Calculated properties

Task: estimate the r²SCAN result for LiMnO$_{4}$ (space group #63).
Answer: ρ 2.93 g/cc and cohesive energy 4.20 eV/atom

In experiments on NaCoPO4 (P21/c), the volume is 13.75 Å³/atom (150 K, diffraction).
Q: What does PBE give for NaCoPO$_{4}$ (space group #4)?
A: The volume is 14 Å³/atom.

Q: What does r²SCAN give for GdNbVN$_{4}$ (space group #36)?
A: The ρ is 7.47 g/cc and the cohesive energy is 6.21 eV/atom.

Task: estimate the PBE result for NiNb3Se6 (space group P6322).
Answer: ρ 6.78 g/cc, E$_{hull}$ (compound itself excluded from the hull) 4 meV/atom, cohesive energy 4.93 eV/atom and electronic density of states at the Fermi level N(E$_{F}$) 0.46 per eV per atom